Calculated properties

PuMgI4 (space group #10) by r²SCAN+rVV10 → cell volume per atom 37.6 A^3/atom
InMgSm (space group #189) by r2SCAN → imaginary dielectric function ε2 (interband only) at 3 eV 12, imaginary dielectric function ε2 (interband only) at 5 eV 6.5
Mg4NF5 (space group #12) by r²SCAN with spin–orbit coupling → bandgap (r2SCAN, SOC included) 2.71 eV
InGa3O6 (space group Cm) by DD-r²SCANH with spin-orbit coupling → DD-r2SCANH minimum direct gap minus fundamental gap 0.28 eV
RbPuTiBr6 (space group Cc) by r²SCAN+U+rVV10 shifted to the HSE06 gap → index of refraction for a-polarized light (589 nm) 1.54, refractive index at 589 nm for light polarized along b 1.66, refractive index at 589 nm for light polarized along c 1.79
AlRh6Mg5 (space group #71) by r2SCAN → unscreened Drude ħω_p 6.36 eV, unscreened plasma energy (minimum over polarisation directions) 6.31 eV, lowest plasmon energy 15.71 eV, Q_LSP (−ε′/ε″) at 633 nm 0.37, total solar absorptance of an opaque surface 33 %, light transmittance τv of a 10 nm layer 35 %
Ba3RuN3 (space group Cmcm) by HSE06 → computed band-gap energy 0.28 eV
NiAl(110) on Sc2O3(110) (bixbyite structure) by r²SCAN+rVV10 with HSE06 band edges → ΦBn 2.04 eV
MnFe2Cl8 (space group C2/m) by r²SCAN+U+rVV10 → electron effective mass 16.00 m_0
Ga7ScN8 (space group #8), N vacancy defect (Vac_{N}), Wyckoff site 2a, x = 0.76, y = 0, z = 0.65 by DD-RSH-CAM (remark: further charges may be stable) → zero-phonon line for electron capture in charge state +2 2.68 eV, reorganisation energy λ for electron capture by a centre of charge +2 0.81 eV, mean phonon energy ħω for electron capture at q = +2 43 meV, S (Huang–Rhys, lower bound) for e⁻ capture at q = +2 18.8, classical CC-diagram barrier to nonradiative electron trapping by a defect of charge +2 1.06 eV, photoluminescence peak energy for radiative recombination of a conduction-band electron with the defect in charge state +2 1.86 eV
IrCaSi2 (space group #63) by r2SCAN → D(EF) with spin-orbit interaction 0.38 per eV per atom, cohesive energy per atom with spin-orbit coupling (SOC) 5.23 eV/atom
C6H16O14 (space group #2), under an applied pressure of 4 GPa by rVV10 → cell volume per atom 6.7 A^3/atom [observed: C6H16O14 (P-1) at ambient pressure: volume 7.50 Å³/atom (295 K, diffraction)]
CrCsTe2 (space group #160), under an applied pressure of 1 GPa by LDA → max. atomic spin moment ms 2.777 μB, magnetocrystalline anisotropy energy (MAE, easy axis positive) 0.066 meV/atom, uniaxial magnetocrystalline anisotropy constant Ku (positive for easy axis) 0.364 MJ/m³, local orbital moment on the most magnetic species 0.051 μB
Ir3Pd3Ta2Mg4 (space group #123) by r2SCAN → cell volume per atom 15.5 A^3/atom
In3Ga3Al2N8 (space group R3m) by HSE06 → computed band-gap energy 1.44 eV
cubic CdTe (111)B/SnSe (100) [Pnma] by r²SCAN+rVV10 → work of separation W_sep 0.226 J m⁻², shortest nearest-neighbor distance across the interface 3.52 Å, interface dipole barrier -0.0199 eV